nickeline (NiAs) in P63/mmc, +0.75% uniaxial strain along [0001] by PBEsol -> average lateral strain -0.240 %
Rb-Ca-Bi compound RbCaBi in P4/nmm by r2SCAN+rVV10 -> min ω$_{opt}$(Γ) 47 cm^-1, wavenumber of the highest vibrational mode at the Brillouin zone center with TO–LO splitting 193 cm^-1
MnAs in F-43m by r2SCAN -> largest local moment 3.93 μ_B, magnetisation μ$_{0M}$ 1.00 T, absolute spin polarisation at the Fermi level 100 %, lowest energy among non-FM spin configurations, referenced to FM 65 meV per magnetic atom [observed: MnAs (NiAs type, P63/mmc): ordered moment 3.4 μB (for Mn); MnAs (P63/mmc): saturation magnetisation 0.842 T (298 K)]
ZrTi$_{2}$Sb (zirconium titanium antimonide) in P4$_{2}$/mmc by r2SCAN -> largest local moment 0.78 μ_B, magnetisation μ$_{0M}$ 0.00 T, absolute spin polarisation at the Fermi level 0.0 %, lowest energy among non-FM spin configurations, referenced to FM -10 meV per magnetic atom
MnFeB (manganese iron boride) in P4/mbm by r2SCAN -> largest local moment 2.75 μ_B, absolute spin polarisation at the Fermi level 21 %, lowest energy among non-FM spin configurations, referenced to FM 82 meV per magnetic atom
LaLuAl$_{2}$O$_{6}$ (lanthanum lutetium aluminum oxide) in P$\bar{3}$m1 by SevenNet-0 (machine-learned potential) -> K$_{0}$ 161 GPa
lithium magnesium borate in C2/c by r2SCAN -> density 2.64 g/cm^3, energy relative to competing phases -8 meV/atom, energy of cohesion 5.71 eV per atom
LiCu$_{3}$Tc$_{2}$O$_{6}$ (lithium copper technetium oxide) in C2/m by r2SCAN -> mean atomic volume 11.4 A^3/atom
Sr-Pt-Cd compound SrPtCd in Pnma by r2SCAN -> formation enthalpy -0.75 eV per atom
sodium indate in R$\bar{3}$m, ε_[0001] = -2.25%, uniaxial by PBEsol -> mean atomic volume 12.2 A^3/atom
Mg$_{2}$Al$_{2}$Te$_{2}$S$_{3}$ in Imm2 by r2SCAN+rVV10 -> total magnetic moment per atom 0.00 Bohr magnetons per atom
NaLiMnS$_{2}$ (sodium lithium manganese sulfide) in P3m1 by r2SCAN -> largest local moment 4.12 μ_B, magnetisation μ$_{0M}$ 0.00 T, lowest energy among non-FM spin configurations, referenced to FM -97 meV per magnetic atom
Nb$_{2}$MoO$_{7}$ (niobium molybdenum oxide) in I$\bar{4}$m2 by r2SCAN -> density 4.83 g/cm^3, energy of cohesion 6.40 eV per atom, total density of states (TDOS) at E$_{F}$ 0.105 per eV per atom
ScHf$_{2}$Sb (scandium hafnium antimonide) in I$\bar{4}$ by r2SCAN -> total magnetic moment per atom 0.00 Bohr magnetons per atom
Cs$_{2}$Li$_{2}$PbO$_{4}$ (cesium lithium lead oxide) in C2/m by r2SCAN -> density 6.38 g/cm^3, energy of cohesion 3.60 eV per atom
cubic Ca$_{3}$PCl$_{3}$, (001) plane strained biaxially by -3% by PBEsol -> mean atomic volume 24.1 A^3/atom [observed: unstrained Ca3PCl3 (Pm-3m): volume 26.22 Å³/atom (diffraction)]